C<sub>19</sub>H<sub>12</sub>N<sub>2</sub>O<sub>2</sub>S in P-1, #2 / r2SCAN+rVV10 / N 2p orbital occupancy per atom: 2.7 / mean energy of the filled nitrogen 2p states measured from the valence band edge: -5.57 eV / S 3p orbital occupancy per atom: 3.5 / mean energy of the filled sulfur 3p states measured from the valence band edge: -3.77 eV
Li<sub>4</sub>Ca<sub>2</sub>MgSi<sub>2</sub>N<sub>6</sub> in C2/m, #12, N-site C, site 4i at 0.38 0 0.69 / r2SCAN with HSE06 band edges / no. of unpaired e⁻ (charge +1): 2 / no. of unpaired e⁻ (charge 0): 1 / no. of unpaired e⁻ (charge -1): 0.00
PdGeTeO<sub>6</sub> in P-31c, #163 / DFT (r2SCAN) / magnetization M: 0.00 μB per atom
CuMnAm<sub>2</sub>O<sub>6</sub> in P2<sub>1</sub>/c, #14 / r2SCAN+U / D(E<sub>F</sub>): 0.24 per eV per atom
Ag2CdGeTe2Se2 in C2, Te vacancy, in the growth that favours it most / r2SCAN+rVV10 with HSE06 band edges (remark: further charges may be stable) / defect formation energy at the valence band maximum (q = 0): 1.73 eV
monolayer SnS2 on Co(10-10) / r2SCAN+rVV10 with HSE06 band edges (remark: the sheet didn't stay whole; this method failed a lab check: a barrier's change between two contacts, against spectra) / Schottky barrier to the conduction band: 0.816 eV / Schottky barrier to the valence band: 1.647 eV
Nb<sub>4</sub>B<sub>2</sub>SnTe in P-6m2, #187, +1.2% uniaxial strain along [11-20] / MACE-MPA-0 (machine-learned potential) / lowest zone-center optical phonon frequency (negative if imaginary): 75.36 cm^-1
C<sub>4</sub>H<sub>6</sub>I<sub>2</sub>N<sub>2</sub>Zn in Cmcm, #63 / SevenNet-0+D3(BJ) (machine-learned potential) (remark: without LO-TO splitting) / highest phonon wavenumber at q = 0 (without LO–TO splitting): 3112 cm^-1
MgZn<sub>5</sub>S<sub>3</sub>Te<sub>3</sub> in P3m1, #156, +0.75% uniaxial strain along [11-20] / DFT-PBEsol / calculated band gap E<sub>g</sub>: 0.41 eV
Ge<sub>2</sub>OF<sub>5</sub> in C2/m, #12 / DFT (r2SCAN) / ratio of bulk to shear moduli (K/G): 2.28 / speed of sound (longitudinal): 5.27 km s⁻¹ / S-wave velocity V<sub>S</sub>: 2.77 km s⁻¹ / average sound speed v<sub>avg</sub>: 3.10 km s⁻¹ / characteristic Debye temperature Θ: 410 K / minimum lattice thermal conductivity κ<sub>min</sub>: 1.2 W m⁻¹ K⁻¹
AgCdInS<sub>3</sub> in Cm, #8, antisite Ag on the Cd sublattice, in the growth that favours it most / r2SCAN+rVV10 with HSE06 band edges / E<sub>form</sub> (E<sub>F</sub> at midgap): 0.34 eV
Cs<sub>7</sub>O in P-6m2, #187 / DFT (r2SCAN) / cell volume per atom: 94.0 Å3/atom [experiment: volume = 87.07 Å³/atom (diffraction)]
Mg2Sc2Ir4B in I4/mmm / SevenNet-0 (machine-learned potential) / C44: 17.77 GPa / Voigt-Reuss-Hill Poisson ratio ν<sub>VRH</sub>: 0.404 / v<sub>L</sub> (polycrystal): 4.461 km s⁻¹ / polycrystalline shear wave velocity: 1.788 km s⁻¹ / θ<sub>D</sub> from elastic constants: 243.7 K
NbVO4 in C2/m, (010) surface, ending in NbVO4 over NbVO4 / r2SCAN+U / magnetic moment within the atomic spheres of the uppermost V atoms: 1.44 μB
ordered Mg<sub>0.25</sub>Zn<sub>0.75</sub>Te in I-42m, #121 / DFT (r2SCAN) / magnetization M: 0.00 μB per atom
Li<sub>2</sub>MgGeS<sub>4</sub> in I-4, #82 / DFT (r2SCAN) / theoretical density: 2.37 g/cc / energy above the convex hull of competing phases: 2 meV atom⁻¹ / cohesive energy per atom: 3.77 eV per atom
AgGaTe2 in I-42d, -1.5% uniaxial strain along [110] / MACE-MPA-0 (machine-learned potential) (remark: without LO-TO splitting) / highest phonon wavenumber at q = 0 (without LO–TO splitting): 184 cm^-1
LaFe<sub>2</sub>Co<sub>2</sub>B in Cmm2, #35 / DFT (r2SCAN) / La 5d PDOS at E<sub>F</sub> (states/eV/La atom): 0.27 / La 4f PDOS at E<sub>F</sub> (states/eV/La atom): 0.059 / Fe 3d PDOS at E<sub>F</sub> (states/eV/Fe atom): 0.31 / Co 3d PDOS at E<sub>F</sub> (states/eV/Co atom): 0.65 / B 2p PDOS at E<sub>F</sub> (states/eV/B atom): 0.15
LiH in Fm-3m, #225 / hybrid DFT (HSE06) / calculated E<sub>g</sub>^dir: 3.97 eV
K<sub>2</sub>CaNb<sub>2</sub>O<sub>7</sub> in I4/mmm, #139 / DFT (r2SCAN) / E_above_hull: 13 meV atom⁻¹ / cohesive energy per atom: 5.89 eV per atom / theoretical density: 4.07 g/cc
a-SnO<sub>2</sub>-HfO<sub>2</sub>-In<sub>2</sub>O<sub>3</sub> (19.6 mol% HfO<sub>2</sub> and 8.7 mol% In<sub>2</sub>O<sub>3</sub>, balance SnO<sub>2</sub>) / r2SCAN+rVV10 (remark: a learned potential made the glass) / 300 K min. thermal conductivity (Cahill-Pohl): 0.94 W m⁻¹ K⁻¹ / Cahill–Pohl κ<sub>min</sub> in the high-temperature limit: 1.1 W m⁻¹ K⁻¹ / longitudinal acoustic (LA) sound velocity v<sub>LA</sub>: 5.08 km s⁻¹ / v<sub>T</sub>: 2.60 km s⁻¹
InSnTe<sub>3</sub> in C2/m, #12 / hybrid DFT (HSE06) / calculated band gap E<sub>g</sub>: 0.00 eV
ordered SnSe<sub>0.5</sub>S<sub>0.5</sub> in R-3m, #166 / r2SCAN+rVV10 / Sn 5s orbital occupancy per atom: 1.9 / centre of gravity of the occupied Sn 5s states with respect to the Fermi energy: -6.36 eV / Sn 5p orbital occupancy per atom: 1.7 / Se 4p orbital occupancy per atom: 4.5 / centre of gravity of the occupied Se 4p states with respect to the Fermi energy: -3.72 eV / S 3p orbital occupancy per atom: 4.6
La<sub>3</sub>RuPb in P6<sub>3</sub>/mmc, #194 / DFT (r2SCAN) / theoretical density: 7.98 g/cc / cohesive energy per atom: 4.78 eV per atom / DOS at the Fermi level: 0.556 per eV per atom